{"compound": "UZnNaN3", "space_group": "P2_1/m", "method": "r²SCAN", "Zn 3d orbital occupancy per atom": 9.9, "mean energy of the filled zinc 3d states measured from the valence band edge [eV]": -6.33, "U 6d orbital occupancy per atom": 2.0, "mean energy of the filled uranium 6d states measured from the valence band edge [eV]": -3.33, "U 5f orbital occupancy per atom": 2.6, "mean energy of the filled uranium 5f states measured from the valence band edge [eV]": -1.69}
{"compound": "CuIr", "space_group": "I4_1/amd", "method": "HSE06", "softest optical mode frequency at q = 0 (negative if unstable) [cm^-1]": 106.3}
{"compound": "Rh12Y2Si7", "space_group": "P-3", "method": "r²SCAN", "volume [Å³ per atom]": 14.8}
{"compound": "Sn2AuBaGe", "space_group": "I4mm", "method": "r²SCAN", "resistivity × MFP, worst axis [×10⁻¹⁶ Ω m²]": 89.4}
{"compound": "NbFeSb (110) (F-43m) on top of TiS3 (10-1) (P2_1/m), lattice match 2", "method": "r2SCAN+rVV10 with HSE06 band edges", "valence-band offset (film minus the substrate) [eV]": 0.316, "conduction-band offset (film minus the substrate) [eV]": 0.486}
{"compound": "Nb2LaRb2O7Cl", "space_group": "P4/mmm", "system": "free holes", "method": "r2SCAN + SOC", "absolute Seebeck coefficient S(T = 600 K) at doping level N = 1e+18 cm⁻³ [uV/K]": 811, "absolute Seebeck coefficient S(T = 600 K) at doping level N = 1e+19 cm⁻³ [uV/K]": 612, "absolute Seebeck coefficient S(T = 600 K) at doping level N = 1e+20 cm⁻³ [uV/K]": 414, "absolute Seebeck coefficient S(T = 600 K) at doping level N = 1e+21 cm⁻³ [uV/K]": 216}
{"compound": "MnGa4", "space_group": "Pnnm", "system": "(210) surface", "method": "r²SCAN", "surface formation energy [J/m2]": 0.64}
{"compound": "AlZn3Ca2", "space_group": "Cm", "method": "PBEsol", "remark": "without LO-TO splitting", "maximum zone-center phonon frequency (no LO-TO splitting) [cm^-1]": 275}
{"compound": "CsNaOsO4", "space_group": "I-4", "system": "-1% biaxial strain in the (100) plane", "method": "PBEsol", "softest optical mode frequency at q = 0 (negative if unstable) [cm^-1]": 70.76}
{"compound": "elpasolite ScNaCs2Br6", "space_group": "Fm-3m", "system": "(1 1 1)-oriented surface", "method": "r2SCAN+rVV10", "valence band maximum below the vacuum level [eV]": 5.51}
{"compound": "Zn4P6N12S", "space_group": "I-43m", "method": "r²SCAN", "nearest-neighbour bond length d(P–N) [Å]": 1.63, "nearest-neighbour bond length d(Zn–N) [Å]": 2.02, "nearest-neighbour bond length d(Zn–S) [Å]": 2.35}
{"compound": "PtRb2C2", "space_group": "P-3m1", "system": "temperature: 300, grain: 20, mass of: Rb, mass: 300.0", "method": "Boltzmann equation in r2SCAN, with Rb's mass set to 300", "relative coherence contribution to the lattice thermal conductivity at room temperature (BTE, r2SCAN, one element's mass changed) [%]": 1.30, "four-phonon scattering fraction for heat-carrying modes at room temperature from the Boltzmann transport equation with r2SCAN and an altered atomic mass for one element [%]": 17.5, "κ-weighted median phonon MFP at room temperature with mass substitution on one element (Boltzmann transport, r2SCAN meta-GGA) [nm]": 26.9, "lattice thermal conductivity along the a axis at room temperature from the Boltzmann transport equation in r2SCAN with the atomic mass of one element changed [W/(m K)]": 1.20, "b-direction κ_ph at room temperature from the Peierls–Boltzmann equation at the r²SCAN level, with one element assigned a different atomic mass [W/(m K)]": 1.20, "κ_ph ∥ c (300 K, phonon BTE, DFT-r2SCAN, modified mass for one element) [W/(m K)]": 19.23}
{"compound": "AgK2Cl2F2", "space_group": "Cmce", "method": "r²SCAN", "K 3p orbital occupancy per atom": 6.0, "mean energy of the filled potassium 3p states measured from the valence band edge [eV]": -12.03, "Ag 4d orbital occupancy per atom": 9.4, "mean energy of the filled silver 4d states measured from the valence band edge [eV]": -3.03, "Cl 3p orbital occupancy per atom": 5.6, "mean energy of the filled chlorine 3p states measured from the valence band edge [eV]": -1.94}
{"compound": "C32H26Mn2N4O10", "space_group": "P-1", "method": "r2SCAN+rVV10", "calculated bandgap [eV]": 1.05}
{"compound": "hexagonal Pd2Ge", "method": "HSE06", "volume [Å³ per atom]": 14.9}
{"compound": "GaCd2AgTe4", "space_group": "I-42m", "system": "temperature: 300", "method": "r2SCAN+rVV10", "lattice thermal conductivity along the most conductive direction at room temperature (BTE, r2SCAN) [W/(m K)]": 2.10, "r2SCAN-BTE orientationally averaged lattice thermal conductivity at room temperature in the isotopically pure limit [W/(m K)]": 2.07, "relative weight of four-phonon processes in the scattering of heat-conducting phonons at room temperature (r2SCAN Boltzmann transport) [%]": 28.2, "phonon mean free path at 50% cumulative lattice thermal conductivity at room temperature (BTE, r2SCAN) [nm]": 86.1, "phononic thermal conductivity κ_ph parallel to the crystallographic a axis at room temperature from the BTE at the r2SCAN level [W/(m K)]": 2.04, "r2SCAN lattice thermal conductivity κ_L in the b direction at room temperature from the phonon Boltzmann equation [W/(m K)]": 2.04}
{"compound": "Nb2Pd3Se8", "space_group": "Pbam", "system": "interstitial Nb", "method": "r2SCAN with HSE06 band edges", "E(+1/0) - E_VBM [eV]": 0.96, "E_CBM - E(+1/0) [eV]": 0.04}
{"compound": "LuRbF4", "space_group": "P2_1/m", "method": "r²SCAN", "high-frequency relative permittivity": 2.16, "frequency of the softest optical mode at the Brillouin-zone center [cm^-1]": 17, "maximum zone-center phonon frequency with LO-TO splitting [cm^-1]": 506}
{"compound": "Na2FeCl4", "space_group": "Pbam", "method": "r2SCAN+U", "G-modulus [GPa]": 14.5, "elastic modulus [GPa]": 37.8, "Poisson's ratio ν": 0.30, "volumetric mass density [g/cm3]": 2.63, "hydrostatic bulk modulus [GPa]": 31.1, "universal elastic anisotropy index": 0.34}
{"compound": "Zr5YN4", "space_group": "C2/m", "system": "titanium dissolved at low concentration", "method": "r²SCAN", "solution energy of Ti relative to its pure element [eV]": -0.06, "enthalpy of dissolution per Ti atom at saturation [eV]": 0.32, "lattice volume change per dissolved titanium atom [Å³]": -5.3}
{"compound": "Bi2SrO6", "space_group": "P-31m", "method": "r²SCAN", "volume [Å³ per atom]": 16.1, "observed": "volume 15.77 Å³/atom (diffraction)"}
{"compound": "CeLi8O6", "space_group": "R-3", "method": "r²SCAN", "high-frequency relative permittivity": 3.39, "phonon contribution to the static permittivity": 8.80, "index of refraction": 1.84, "birefringence Δn": 0.038, "optical reflectivity at photon energies below E_g": 0.088, "electronic polarizability [Å³ per formula unit]": 15.3}
{"compound": "Ni3Pt4Os", "space_group": "I4/mmm", "method": "PBEsol", "formation enthalpy [eV/atom]": 0.01}
{"compound": "Al4Zn3CuLa2", "space_group": "P-4m2", "method": "r²SCAN", "L*": 79, "CIELAB a*": 0.00, "CIE b*": 0.00, "C*_ab": 0.00}